First-principles data

r2SCAN+rVV10 with HSE06 band edges run on rhombohedral Sr2NI(0001)/tetragonal SrWO4(112) heterointerface finished: valence offset (film less substrate) = 2.21 eV, conduction offset (film less substrate) = -0.94 eV
MS2 run on monoclinic tungsten dioxide (P21/c) finished: net magnetic moment = 0.00 μB per atom
DFT (r2SCAN) run on MgBiIO6 (P312), T = 600 K finished: cubic forces at classical thermal displacements percent of harmonic = 19, four phonon percent of heat carrying phonons scattering = 13, tunnelling percent of conductivity = 16
SevenNet-l3i5 (machine-learned potential) run on MgFe2SiP (I4mm), on the lattice of CdFe2SiP (remark: without LO-TO splitting) finished: highest zone-center phonon frequency = 431 cm⁻¹
DFT (r2SCAN) run on Al3PdHf2 (P63/mmc) finished: formation energy = -0.68 eV per atom
DFT (r2SCAN) run on AlPtLa (Pbcm) finished: states at the Fermi level per eV per atom of its element (La 5d) = 0.91, states at the Fermi level per eV per atom of its element (La 4f) = 0.10, states at the Fermi level per eV per atom of its element (Pt 5d) = 0.20, states at the Fermi level per eV per atom of its element (Al 3p) = 0.35
r2SCAN+rVV10 run on Pu2PaNa3Se6 (C2/m) finished: sizes of spin moments (with spin-orbit coupling, Pa) = 1.01 μB, sizes of spin moments (with spin-orbit coupling, Pu) = 4.87 μB, net spin moment (with spin-orbit coupling) = 11.61 μB per formula unit
r2SCAN+U run on CoSrF6 (C2/m) finished: net magnetic moment = 0.00 μB per atom
DFT (r2SCAN) run on Al3Au2La (C2/m) finished: elastic constant (C11) = 184 GPa, elastic constant (C12) = 67.5 GPa, elastic constant (C13) = 60.6 GPa, elastic constant (C22) = 174 GPa, elastic constant (C23) = 78.4 GPa, elastic constant (C33) = 159 GPa
DFT (r2SCAN) run on AgTaZr2 (Pmmm) finished: colour CIELAB (L*) = 82, colour CIELAB (a*) = -4, colour CIELAB (b*) = 8, colour CIELAB (C*) = 9
DFT (r2SCAN) run on Sn4AgNiSr2 (Amm2) finished: interband ε2 (3 eV) = 14, interband ε2 (5 eV) = 6.0
DFT (r2SCAN) run on GaMn3C (Pm-3m) finished: electrons per atom (filled shells, Mn 3d) = 5.6, band centre from the Fermi level (filled shells, Mn 3d) = -3.06 eV, electrons per atom (filled shells, Ga 4s) = 1.4, band centre from the Fermi level (filled shells, Ga 4s) = -7.39 eV, electrons per atom (filled shells, Ga 4p) = 2.7, band centre from the Fermi level (filled shells, Ga 4p) = -3.37 eV
DFT (r2SCAN) run on PdAgBaF6 (P1) finished: distance to the next valence band of its spin = 0.51 eV
DFT (r2SCAN) run on Ga4Rh3Ni (Fmmm) finished: states at the Fermi level per eV per atom of its element (Ni 3d) = 0.52, states at the Fermi level per eV per atom of its element (Rh 4d) = 0.44, states at the Fermi level per eV per atom of its element (Ga 4s) = 0.047, states at the Fermi level per eV per atom of its element (Ga 4p) = 0.19
r2SCAN+U+rVV10 run on MoFr2Cl6 (Fm-3m) finished: field gradient Vzz (Fr) = 3.13 ×10²¹ V/m², field gradient's asymmetry (Fr) = 0.00, field gradient Vzz (Mo) = 15.6 ×10²¹ V/m², field gradient's asymmetry (Mo) = 0.00, quadrupole coupling size (Mo) = 8.30 MHz, highest NQR line (Mo) = 2.49 MHz
GW (G0W0 from r2SCAN) run on Ga5Al3P3As4Sb (Pm) finished: calculated band gap = 1.39 eV
DFT (r2SCAN) run on Ga3Zn2Mg (Cmmm) finished: elastic constant (C44) = 8.8 GPa, elastic constant (C55) = 9.3 GPa, elastic constant (C66) = 15.8 GPa
DFT (r2SCAN) run on TiFe2Pd8 (C2/m) finished: volume = 14.5 Å³ per atom
r2SCAN+rVV10 run on MoHf2Te2 (I4/mmm) finished: bulk modulus = 63 GPa
PBEsol on HSE06 bands+SOC run on wurtzite BP (P63mc) (remark: doubtful) finished: hole mobility at 300 K (in the basal plane) = 2175 cm²/(V s), hole mobility at 300 K (along c) = 1734 cm²/(V s), hole mobility at 300 K (along the stress) = 2175 cm²/(V s), hole mobility at 300 K (across the stress, on average) = 1954 cm²/(V s) [experimental value: BP (F-43m): hole mobility = 500 cm²/(V s) (1e+18 carriers per cm³, 295 K); BP (sphalerite, low-temperature, F-43m): hole mobility = 70 cm²/(V s) (298 K); BP (zincblende, F-43m): hole mobility = 500 cm²/(V s) (300 K, heavy holes)]
r2SCAN+rVV10 run on Ag2ZrFr2Po4 (C222) finished: field gradient Vzz (Po) = 31.6 ×10²¹ V/m², field gradient's asymmetry (Po) = 0.89
hybrid DFT (HSE06) run on GaIn4N5 (C2/m) finished: calculated smallest direct gap = 1.722 eV [experimental value: Ga0.2In0.8N (alloy, P63mc): band gap = 0.98 eV (film, 10 K, photoluminescence)]
DFT (r2SCAN) run on Pt2RhCo2 (I4/mmm) finished: largest atomic moment = 2.28 μB, magnetisation = 1.03 T, size of the spin polarisation at Fermi level = 52 %, lead of parallel spins over the best other order = 25.4 meV per magnetic atom
r2SCAN+SOC run on GeP7 (P21/c) (remark: The undoped crystal's own electrons and holes change the coefficient by 10 μV/K or more up to 10¹⁹ per cm³ at 900 K, and the second set's often at heavier doping and lower temperature too. Those values hang on the gap, and on giving electrons and holes the same relaxation time. r2SCAN usually makes a gap too narrow. HSE06 gives these bands a gap of 1.12 eV) finished: undoped Seebeck coefficient with scattering by density of states (600 K) = 511 μV/K, undoped Seebeck coefficient with scattering by density of states (900 K) = 366 μV/K
DFT (r2SCAN) run on Zn3MgS3Se (R3m) (remark: without LO-TO splitting) finished: highest zone-center phonon frequency = 358 cm⁻¹
DFT (r2SCAN) run on SnGaPt4 (P4/mmm) finished: shear modulus = 38.8 GPa, Young's modulus = 108 GPa, Poisson ratio = 0.40, density = 14.9 g/cm³, hydrostatic bulk modulus = 175 GPa, universal anisotropy index = 3.4
PET-OMat-S (machine-learned potential) run on PbInScI6 (P312) (remark: without LO-TO splitting) finished: highest zone-center phonon frequency = 185 cm⁻¹
DFT (r2SCAN) run on In4Y3La (Pmma) finished: volume = 27.5 Å³ per atom
MACE-MPA-0 (machine-learned potential) run on Au4ScCa3 (P4/mmm), substitutional Zn on the Au site (14-fold site), substitution level 1/16 finished: substitution energy = 1.12 eV
r2SCAN+rVV10 run on AuGdBaSe2S (Cmcm) finished: distance to the next valence band of its spin = 0.13 eV
DFT (r2SCAN) run on Ir5Rh2Mn (I4/mmm) finished: field gradient Vzz (Mn) = -1.03 ×10²¹ V/m², field gradient's asymmetry (Mn) = 0.00, quadrupole coupling size (Mn) = 8.20 MHz, highest NQR line (Mn) = 2.46 MHz, field gradient's asymmetry (Rh) = 0.00
r2SCAN+rVV10 run on USc3K4Te8 (R-3m) finished: nearest neighbours (Sc–Te) = 2.97 Å, nearest neighbours (U–Te) = 3.12 Å, nearest neighbours (K–Te) = 3.37 Å